First-principles data

Calculations on BPd2Y (space group P6_222) with r²SCAN yield an incompressibility of 141 GPa.
Calculations on La3PdRh2Sn3 (space group P-62m) with r²SCAN yield an incompressibility of 96 GPa.
Calculations on Zr2PTe (space group R3m) with r²SCAN yield an incompressibility of 108 GPa.
Calculations on FeMg3O8Si2 (space group Pmc2_1) with r2SCAN+U yield an incompressibility of 135 GPa. In experiments on Mg1.5Fe0.5SiO4 (alloy, wadsleyite, Imma), the bulk modulus is 173 GPa (298 K, isothermal).
Calculations on O6Sr2TaTi (space group I4/m) with r²SCAN yield an incompressibility of 176 GPa.
With r²SCAN, we obtain for C2In2Nb3Ta (space group P3m1) an incompressibility of 173 GPa.
Calculations on B2NP (space group P3m1) with GFN1-xTB (tight binding) yield an incompressibility of 218 GPa.
With PBEsol, we obtain for pyrite-type cobalt phosphosulfide an incompressibility of 178 GPa.
Calculations on Bi4CaIn3 (space group C2/m) with r2SCAN+rVV10 yield an incompressibility of 46 GPa.
With PBEsol, we obtain for Co3Zn (space group P-6m2) an incompressibility of 194 GPa.
With r²SCAN, we obtain for MoTa3W6 (space group P2_1/m) an incompressibility of 280 GPa.
Calculations on TaNiB2 (space group Pnma) with r²SCAN yield an incompressibility of 302 GPa.
Calculations on F5MnSr (space group C2/c) with r2SCAN+U yield an incompressibility of 66 GPa.
Calculations on N5Zr6 (space group C2/m) with r²SCAN yield an incompressibility of 231 GPa.
With r²SCAN, we obtain for Mo2Ta2W3 (space group R-3m) an incompressibility of 274 GPa.
Calculations on BaGe3O10Sc2 (space group P2_1/m) with r²SCAN yield an incompressibility of 94 GPa.
With r²SCAN, we obtain for Al3Ca3PdSi2 (space group P-62m) an incompressibility of 75 GPa.
With r²SCAN, we obtain for Ga2Pt2SrZn (space group P-3m1) an incompressibility of 91 GPa.
With r²SCAN, we obtain for AsMo5Si2 (space group Fmmm) an incompressibility of 248 GPa.
With r2SCAN+rVV10, we obtain for Al22CdSb24Si (space group P-42m) an incompressibility of 56 GPa.
Calculations on Sr2ZnO3 (space group C2/c) with r²SCAN yield an incompressibility of 91 GPa.
Calculations on rocksalt strontium telluride (space group Fm-3m) with r²SCAN yield an incompressibility of 35 GPa. When it is measured, the bulk modulus is 40 GPa (powder, high-pressure X-ray diffraction).
Calculations on praseodymium gallate (space group Pnma) with r²SCAN yield an incompressibility of 182 GPa.
Calculations on CoLi2Mn3O8 (space group R-3m) with r2SCAN+U yield an incompressibility of 124 GPa.